{"formula": "CuTi5S10", "sg": "P-1", "xc": "r²SCAN", "E_above_hull [meV/atom]": 18, "atomization energy per atom [eV atom⁻¹]": 4.98, "total DOS at the Fermi energy [per eV per atom]": 0.37, "γ_band [mJ/(mol K²)]": 13.9, "density [g/cm^3]": 3.51}
{"formula": "Nb4V2C3P3", "sg": "C2/c", "xc": "r²SCAN", "E_above_hull [meV/atom]": 55, "atomization energy per atom [eV atom⁻¹]": 6.50, "total DOS at the Fermi energy [per eV per atom]": 0.39, "γ_band [mJ/(mol K²)]": 11.0, "density [g/cm^3]": 6.50}
{"formula": "tetragonal Sr-Rh-Ir-Ga compound Sr2RhIr3Ga4", "sg": "P-4m2, #115", "xc": "r²SCAN", "E_above_hull [meV/atom]": 35, "atomization energy per atom [eV atom⁻¹]": 4.84, "total DOS at the Fermi energy [per eV per atom]": 0.35, "γ_band [mJ/(mol K²)]": 8.3, "density [g/cm^3]": 9.90, "formation energy E_f calculated with spin–orbit coupling (SOC) [eV atom⁻¹]": -0.643}
{"formula": "amorphous Ge33S67", "xc": "r2SCAN+rVV10", "remark": "a learned potential made the glass", "vibrational entropy (300 K) [k_B per atom]": 3.66, "ZPE [meV/atom]": 42.9}
{"formula": "tetragonal SrPdIrGe2 (strontium palladium iridium germanide)", "sg": "I-4m2, #119", "xc": "PBEsol+DMFT", "linear specific heat coefficient γ [mJ/(mol K²)]": 6.825}
{"formula": "ScHfRuCu", "sg": "P4mm", "xc": "r²SCAN", "E_above_hull [meV/atom]": 74, "atomization energy per atom [eV atom⁻¹]": 5.64, "total DOS at the Fermi energy [per eV per atom]": 0.55, "γ_band [mJ/(mol K²)]": 5.20, "density [g/cm^3]": 9.56, "formation energy E_f calculated with spin–orbit coupling (SOC) [eV atom⁻¹]": -0.496}
{"formula": "tetragonal Sc-Zr-Fe compound Sc4ZrFe5", "sg": "P4/mmm, #123", "case": "at 4 GPa", "xc": "PBEsol+DMFT", "linear specific heat coefficient γ [mJ/(mol K²)]": 84.24}
{"formula": "monoclinic La5Sn2O12 (lanthanum tin oxide)", "sg": "C2/m, #12", "xc": "r²SCAN", "E_above_hull [meV/atom]": 64, "atomization energy per atom [eV atom⁻¹]": 6.20, "total DOS at the Fermi energy [per eV per atom]": 0.52, "γ_band [mJ/(mol K²)]": 23.0, "density [g/cm^3]": 6.19, "formation energy E_f calculated with spin–orbit coupling (SOC) [eV atom⁻¹]": -3.029}
{"formula": "orthorhombic Ba-Pd-Ga compound BaPd2Ga5", "sg": "Immm, #71", "xc": "r²SCAN", "E_above_hull [meV/atom]": 36, "atomization energy per atom [eV atom⁻¹]": 3.62, "total DOS at the Fermi energy [per eV per atom]": 0.29, "γ_band [mJ/(mol K²)]": 5.52, "density [g/cm^3]": 7.34}
{"formula": "C15 Laves phase BaRh2", "xc": "r²SCAN", "phonon entropy at 50 K [J/(mol K)]": 22.5, "phonon entropy at 100 K [J/(mol K)]": 59.4, "phonon entropy at 200 K [J/(mol K)]": 106.5, "phonon entropy at 298 K [J/(mol K)]": 135.3, "phonon entropy at 600 K [J/(mol K)]": 187.2, "phonon entropy at 1000 K [J/(mol K)]": 225.3}
{"formula": "TiCo5As", "sg": "P4/mmm", "xc": "PBEsol+DMFT", "linear specific heat coefficient γ [mJ/(mol K²)]": 36.918}
{"formula": "chalcopyrite-type ZnSnSb2", "xc": "r2SCAN+rVV10", "mean atomic volume Vat (T = 300 K) [A^3/atom]": 31.27, "density at 300 K [g/cm^3]": 5.68, "bulk modulus without zero-point or thermal effects [GPa]": 50, "B(0 K) [GPa]": 49, "B(300 K) [GPa]": 48, "heat capacity at constant pressure (T = 300 K) [J/(mol K)]": 96.4, "lab value": "density 5.752 g/cm³ (chalcopyrite, X-ray), bulk modulus 52.6 GPa (polycrystal, from pulse-echo speeds of sound extrapolated to zero porosity)"}